| crystal | symmetry | theory | remark | result | experimental value |
|---|---|---|---|---|---|
| Na4O5Te | P-1, triclinic | DFT (r2SCAN) | - | atomic volume 12.1 Å³/atom | volume = 11.88 Å³/atom (diffraction) |
| B4Ho | P4/mbm, tetragonal | r2SCAN with spin–orbit coupling | The undoped crystal's own electrons and holes change the coefficient by 10 μV/K or more up to 10²¹ per cm³ at 300 K, up to 10²¹ at 600 K and up to 10²¹ at 900 K, and the second set's often at heavier doping and lower temperature too. Those values hang on the overlap, and on giving electrons and holes the same relaxation time. r2SCAN can close a real gap | Seebeck coefficient α at 300 K without doping 2 μV/K; Seebeck coefficient α at 600 K without doping 2 μV/K; Seebeck coefficient α at 900 K without doping 2 μV/K | - |